First-principles data

PET-MAD-S 1.6 (machine-learned potential) run on ZrTe [P-6m2], +1.5% uniaxial strain along [1-100] finished: cell volume per atom = 25 Å³ per atom [lab value: unstrained ZrTe (P-6m2): volume = 23.68 Å³/atom (diffraction)]
r2SCAN + SOC run on AsC2Cr4Ga [No. 187] finished: orbital moment μL of As for spins parallel to the a axis = 0.001 μ_B
DFT-r2SCAN run on Ca4CuGa3 [Pmm2] finished: ρλ product along the least favorable axis = 126 ×10⁻¹⁶ Ω m²
DFT-r2SCAN run on KAmHfZrO6 [Cm] finished: electron mass parallel to the b-axis = 17 m_0, electron effective mass at 4° from the normal to the ab plane = 18 m_0, electron effective mass along a direction 4° from [100] = 47 m_0
r2SCAN with HSE06 band edges run on Cu3La–alumina interface (remark: a learned potential made the glass; doubtful) finished: φBp = 4.941 eV
r2SCAN+rVV10 with HSE06 band edges run on Cu2BeSiTe4 [I-42m], Si on Be's site, in the growth that favours it most finished: charge-state +2 formation energy (EF at the VB maximum) = 0.96 eV, charge-state +1 formation energy (EF at the VB maximum) = 1.14 eV, charge-state 0 formation energy (EF at the VB maximum) = 1.43 eV, charge-state -1 formation energy (EF at the VB maximum) = 2.36 eV, charge-state -2 formation energy (EF at the VB maximum) = 3.62 eV
DFT-r2SCAN run on MoRhTi2 [No. 123], P4/mmm site ordering, fraction of unlike pairs = 33% finished: D_calc = 8.041 g/cm³, average nearest-neighbor distance = 2.699 angstrom
DFT-r2SCAN run on CuRuScZn [No. 47] finished: Fermi-level DOS projected onto Sc 3d orbitals (per eV per Sc atom) = 0.20, Fermi-level DOS projected onto Ru 4d orbitals (per eV per Ru atom) = 0.21, Fermi-level DOS projected onto Cu 3d orbitals (per eV per Cu atom) = 0.026, Fermi-level DOS projected onto Zn 3d orbitals (per eV per Zn atom) = 0.006
DFT-HSE06 run on Ag2GeSe8SiSn2 [No. 5] finished: computed Eg = 0.0 eV
DFT-HSE06 run on Fe2Pt5Zn [I4/mmm] finished: electronic density of states near the Fermi level (within about 0.2 eV) = 0.322 states/eV per atom, spin polarization P close to the Fermi level = -30.51 %, largest local spin magnetic moment μ_spin = 3.587 μ_B
DFT-r2SCAN run on Ir7Sn6Y4 [No. 229], 193Ir Mössbauer spectroscopy finished: ⟨δ⟩ relative to Ir metal = -0.53 mm/s
DFT-HSE06 run on Sb2SiZn [No. 122], iron incorporated on the zinc sublattice (Fe_Zn) finished: transition level ε(0/1-) measured from the VBM = 0.80 eV, transition level ε(0/1-) measured down from the CBM = 0.37 eV
DFT-r2SCAN run on Ca3Ge4La3 [No. 38] finished: Fermi-level DOS projected onto Ca 3d orbitals (per eV per Ca atom) = 0.29, Fermi-level DOS projected onto La 5d orbitals (per eV per La atom) = 0.53, Fermi-level DOS projected onto La 4f orbitals (per eV per La atom) = 0.047, Fermi-level DOS projected onto Ge 4s orbitals (per eV per Ge atom) = 0.004, Fermi-level DOS projected onto Ge 4p orbitals (per eV per Ge atom) = 0.15
DFT-r2SCAN run on CaO8TeZr2 [No. 65] finished: energy above the convex hull = 63 meV per atom, cohesive energy = 6.00 eV/atom, D_calc = 5.16 g/cm³, formation energy per atom including spin-orbit coupling = -2.788 eV/atom
DFT-PBEsol run on Ba3FeMn2O9 [No. 156], (0001) biaxial strain, ε = +1.5% finished: net spin moment = 0.3 μ_B/atom
DFT-r2SCAN run on MoPt2Si3 on top of silicon(111) finished: interface energy per unit area = 0.30 J/m^2
DFT-r2SCAN run on TaPt2Cu [I4/mmm] finished: elastic tensor component C11 = 321 GPa, elastic tensor component C12 = 243 GPa, elastic tensor component C13 = 201 GPa, elastic tensor component C33 = 410 GPa, elastic tensor component C44 = 109 GPa, elastic tensor component C66 = 172 GPa
r2SCAN+rVV10 run on Hg2GeS [R3m] finished: computed spin-orbit-corrected direct band-gap energy = 0.97 eV
r2SCAN with HSE06 band edges run on dinickel silicide on top of SiGe(001) finished: φBn = 0.75 eV, φBp = 0.29 eV
DFT-HSE06 run on hexagonal GaN, silicon incorporated on the gallium sublattice complexed with a vacancy on the nitrogen sublattice (Si_Ga–V_N) (remark: Si_Ga–v_N(+4) may not be converged) finished: metastable transition level ε(4+/3+) measured from the VBM = 0.50 eV, metastable transition level ε(4+/3+) measured down from the CBM = 2.69 eV
r2SCAN+U run on Li3Mn2Ni10O16 [No. 17] finished: net spin moment = 0.0 μ_B/atom
DFT-HSE06 run on N_Si at the C49-TiSi2(010)/Si(001) interface, at a coverage of 1.69 × 10¹⁴ atoms cm⁻² (remark: another sort of site lies lower; the contact is strongly strained; an idealized interface; the same calculation in r2SCAN failed its lab check) finished: energy with respect to the main interfacial site when replacing Si in the silicon interior = 2.49 eV, energy at the substitutional site in the third Si atomic layer relative to the main interface site = 1.91 eV, ΔE (interface interstitial minus main interface site) = -0.37 eV, substitutional site energy on the Si site in the first atomic layer of C49-TiSi2, relative to the main interface site = 0.00 eV, relative energy of a dopant substituting for Si in bulk C49-TiSi2 (main interface site = 0) = 2.64 eV
DFT-r2SCAN run on Ca3Mn2N4 [No. 12] finished: shear modulus G = 58.7 GPa, Young's modulus E = 146 GPa, Poisson ratio = 0.25, D_calc = 3.73 g/cm³, incompressibility K = 94.1 GPa, universal elastic anisotropy (AU) = 0.55
r2SCAN+U run on CuF4Sr [No. 88] finished: cell volume per atom = 14 Å³ per atom [lab value: CuF4Sr (I4/mcm): volume = 14.16 Å³/atom (diffraction)]